DFT results

Task: estimate the r2SCAN result for the (110) surface of Zr2Co2In (P4/mbm) (ending in Zr over Co).
Answer: workfunction 3.33 eV

Q: What does r2SCAN+rVV10 give for hexagonal CsGd₂RbTe₄ (No. 187)?
A: The m*_DOS (electrons) is 0.96 m₀, the effective density of states at the conduction band edge at 300 K is 2.4e+19 cm^-3, the energy separation to the next conduction band of the same spin is 0.00 eV, the hole effective mass is 0.75 m₀, the m_dh* is 2.2 m₀ and the N_V (300 K) is 8.2e+19 cm^-3.

Q: What does r2SCAN+U+rVV10 give for monoclinic Cl₅MnRa (No. 9)?
A: The effective hole mass 5° away from the [10−1] direction is 1.5 m₀, the effective hole mass 6° away from the [101] direction is 12 m₀ and the m_h* along b is 45 m₀.

Task: estimate the r2SCAN result for orthorhombic NbPd₂Ta (No. 47).
Answer: absolute value of eQV_zz/h at the niobium nucleus 6.11 MHz, highest zero-field quadrupole resonance frequency of the Nb nuclei 0.977 MHz, V_zz(Pd) -3.07 ×10²¹ V/m², asymmetry parameter η of the Pd EFG tensor 0.02, absolute value of eQV_zz/h at the palladium nucleus 48.9 MHz and highest zero-field quadrupole resonance frequency of the Pd nuclei 14.7 MHz

Task: estimate the PBEsol result for monoclinic As₂AuCs₄Cu (No. 12) (under 6 GPa).
Answer: frequency of the lowest Γ-point optical mode (negative values denote imaginary frequencies) 57.59 cm^-1

Q: What does r2SCAN+rVV10 shifted to the HSE06 gap give for monoclinic P₄Si₂Sr₃ (No. 15)?
A: The calculated absorption onset energy minus bandgap is 0.44 eV, the direct-transition absorption onset at α = 10 × 10⁴ cm⁻¹ is 2.47 eV, the α_direct at λ = 589 nm is 4.0 per μm and the limiting efficiency of a 0.5-micrometre-thick solar cell based on the direct absorption spectrum is 17.0 %.

Q: What does r2SCAN give for Zr8In (I4/mmm)?
A: The electron count per formula unit in the interstitial region is 0.09.

Q: What does HSE06 give for a pair made of a silicon dopant on an aluminum site and a magnesium dopant on an aluminum site (Si_Al–Mg_Al) in aluminium nitride (AlN)?
A: The pairing energy for Fermi level at the valence band maximum (energy released on pairing) is 0.22 eV, the pairing energy for Fermi level in the middle of the gap (energy released on pairing) is 0.67 eV, the pairing energy for Fermi level at the conduction band minimum (energy released on pairing) is 0.54 eV and the pairing energy for neutral defects (energy released on pairing) is 5.59 eV.

Measurements on Mg2N3P (Cmc21) find an optical gap of 5.0 eV (at an unstated temperature, by diffuse reflectance spectroscopy).
Q: What does DD-RSH-CAM give for orthorhombic Mg₂N₃P (No. 36)?
A: The bandgap calculated with the DD-RSH-CAM functional is 6.06 eV.

Task: estimate the r2SCAN result for monoclinic NiSi₂Ta₂ (No. 12).
Answer: formation energy from the elements -0.66 eV atom⁻¹

Q: What does r2SCAN give for hexagonal BaHfO₉Si₃ (No. 188)?
A: The powder SHG coefficient is 0.30 pm/V, the maximum second-order NLO coefficient d for co-polarized fundamental and SH waves is 0.43 pm/V and the Miller's delta is 0.050 pm/V.

Q: What does r2SCAN give for hexagonal B₄FeNb (No. 191)?
A: The ρλ along the worst axis is 18.8 ×10⁻¹⁶ Ω m².